ZrO2 (P21/c), Ar migration by the interstitial mechanism, monoclinic, charge 0
functional: r2SCAN meta-GGA
barrier to migration along the (1 0 0) plane: 2.34 eV
upper limit of the migration energy for three-dimensional diffusion: 2.53 eV

NaBiMnCl6 (No. 163)
functional: r2SCAN+U+rVV10 shifted to the HSE06 gap
direct absorption edge (α = 1 μm⁻¹): 4.70 eV
computed absorption onset relative to the band gap: 0.01 eV
direct absorption edge (α = 10 μm⁻¹): 4.98 eV
α_dir(589 nm): 0.00 per μm
η_max of an ideal 0.5 μm thick solar cell (direct transitions only): 0.0 %

Lu2Cu2O5 (No. 33)
functional: r2SCAN meta-GGA
F_vib(50 K): 57 meV/atom
F_vib(100 K): 55 meV/atom
F_vib(200 K): 44 meV/atom
F_vib(298 K): 25 meV/atom
F_vib(600 K): -72 meV/atom
F_vib(1000 K): -257 meV/atom

PdSe2 (C2/c)
functional: r2SCAN meta-GGA
highest principal lattice thermal conductivity (LTC) at 300 K from an r2SCAN phonon BTE calculation: 11.47 W/(m·K)

TaCuGe (No. 62)
functional: r2SCAN meta-GGA
L*: 76
a*: -1
color parameter b*: 2
C*_ab: 3

C13H15Cl2NO3Ru (No. 2)
functional: r2SCAN+rVV10
d_NN(Ru–C): 2.16 angstrom

AgBiW2O8 (No. 82)
functional: DFT (PBEsol)
lowest Γ-point phonon frequency excluding acoustic modes (imaginary reported as negative): 55.36 cm^-1
orientationally averaged electronic relative permittivity ε_r,∞: 5.668
direction-averaged n(0): 2.381
birefringence n_∥ − n_⊥ relative to the optic axis: -0.088

FeHfSbO6 (No. 102), at 600 K
functional: r2SCAN+U
lattice heat conductivity: 5.6 W/(m·K)
isotopically pure κ_ph: 5.6 W/(m·K)
κ_lat (grain size 100 nm): 4.1 W/(m·K)
lattice thermal diffusivity α_L: 1.7 mm²/s
C_V/V: 3.28 MJ/(m³ K)
heat-capacity-weighted anharmonic phonon linewidth as a percentage of frequency: 3.3

Be2TeS (I-42d)
functional: r2SCAN meta-GGA
ε_∞: 6.17
ionic dielectric constant ε_ion: 1.88
real part of the refractive index: 2.48
Δn: 0.007
reflectance R (hν < E_g): 0.181
electronic contribution to the polarizability: 11.0 Å³ per formula unit

Sr4CuAgN2 (Amm2)
functional: r2SCAN meta-GGA
intensity reflection coefficient at 450 nm: 40 %
intensity reflection coefficient at 550 nm: 45 %
intensity reflection coefficient at 633 nm: 47 %
intensity reflection coefficient at 650 nm: 47 %

ScClF6 (No. 63)
functional: HSE06 hybrid DFT
computed minimum direct band gap: 5.41 eV

TeO3 (No. 52)
functional: r2SCAN with spin–orbit coupling
r2SCAN band gap with spin-orbit coupling: 2.21 eV
lab value: TeO3 (VF3-type rhombohedral (phase I, beta-TeO3), R-3c): band gap 3.25 eV (powder)

Ti3TaIr2 (Cmmm)
functional: r2SCAN meta-GGA
ρ: 12.75 g/cm³
average distance from each atom to its closest neighbor: 2.689 angstrom
a: 4.487 angstrom
b: 13.45 angstrom
c-axis lattice parameter: 3.059 angstrom
average nearest-neighbor distance at the 8-coordinate Ta site: 2.728 angstrom

RhPtGe (No. 216)
functional: r2SCAN meta-GGA
compression modulus: 206 GPa

Cs2CdCl2F2 (No. 139)
functional: r2SCAN+rVV10
energy offset between the first and second valence bands: 0.01 eV

Ca2Pd5Zn2Bi (P4/mbm)
functional: r2SCAN meta-GGA
plasma energy ħω_p: 3.17 eV
rms Fermi velocity ⟨v_F²⟩^(1/2): 5.87 ×10⁵ m/s
ρ·λ: 31.0 ×10⁻¹⁶ Ω m²
minimum plasma frequency: 2.61 eV
plasma frequency along the direction where it is highest: 4.08 eV
best-axis ρλ: 20.5 ×10⁻¹⁶ Ω m²

Ca3Cu2 (No. 71)
functional: DFT (PBEsol)
ρ: 3.160 g/cm³
average distance from each atom to its closest neighbor: 2.752 angstrom
a: 4.132 angstrom
b: 6.545 angstrom
c-axis lattice parameter: 9.611 angstrom
average nearest-neighbor distance at the 9-coordinate Cu site: 3.062 angstrom

Ni2PdCuSn4 (No. 164)
functional: MACE-MPA-0 (machine-learned potential)
lowest Γ-point phonon frequency excluding acoustic modes (imaginary reported as negative): 67.06 cm^-1

YbIr (No. 221)
functional: r2SCAN meta-GGA
Fermi-level density of states: 1.67 per eV per atom

PtGa (No. 166)
functional: RPA@r2SCAN
formation energy from the elements: -0.53 eV/atom
lab value: PtGa (P213): formation enthalpy -115 kJ/mol (by direct synthesis calorimetry)

VP4 (No. 15)
functional: r2SCAN meta-GGA
θ_CW: -1040 K

Hf2MoCo3 (No. 194)
functional: r2SCAN with spin–orbit coupling
Mo orbital moment for magnetization along [120]: -0.004 μB
Co orbital moment for magnetization along [120]: 0.080 μB

Sr3CaAu2Sb2 (No. 115)
functional: HSE06 hybrid DFT
formation energy from the elements: -0.97 eV/atom

Li4Ga3Si3O12Cl (No. 218), at 300 K
functional: r2SCAN meta-GGA
median free path of the heat carriers: 83 nm
median group speed of heat-conducting phonon modes: 2.9 km s⁻¹
median lifetime of heat-carrying phonons: 29 ps

BaTaO3 (No. 221)
functional: OFR2
volume per atom: 13.6 Å3/atom

Cs2BaPa2O7 (No. 139)
functional: r2SCAN shifted to the HSE06 gap
long-wavelength limit of the optical refractive index n_∞: 1.89
ε_∞: 3.58
index of refraction n for 589 nm light: 1.92
birefringence Δn at long wavelengths: 0.049
589 nm birefringence: 0.050
Abbe no.: 40

ZnYScAl (F-43m)
functional: DFT (PBEsol)
lowest Γ-point phonon frequency excluding acoustic modes (imaginary reported as negative): 136.7 cm^-1
electron-phonon coupling parameter: 0.235
electron mean free path (EMFP) at 300 K: 6.170 nm

RbVN2 (No. 122)
functional: r2SCAN meta-GGA
formation energy from the elements: -0.95 eV/atom

rock-salt TmAs (No. 225), neutral arsenic vacancy, As-rich
functional: r2SCAN meta-GGA
formation energy before geometry optimization: 3.88 eV

Y2MoO6 (C2/c)
functional: r2SCAN meta-GGA
energy above hull (E_hull): 0.0 meV/atom
crystal binding energy relative to isolated atoms: 6.64 eV/atom
ρ: 5.35 g/cm³

Ti3FePd2Al3 (P-62m)
functional: r2SCAN meta-GGA
Al quadrupolar coupling magnitude: 2.39 MHz
highest nuclear quadrupole resonance frequency of aluminum: 0.718 MHz

Rb4H2IBr (No. 10)
functional: r2SCAN+rVV10 shifted to the HSE06 gap
long-wavelength limit of the optical refractive index n_∞: 1.65
ε_∞: 2.71
index of refraction n for 589 nm light: 1.68
birefringence Δn at long wavelengths: 0.016
589 nm birefringence: 0.017
Abbe no.: 24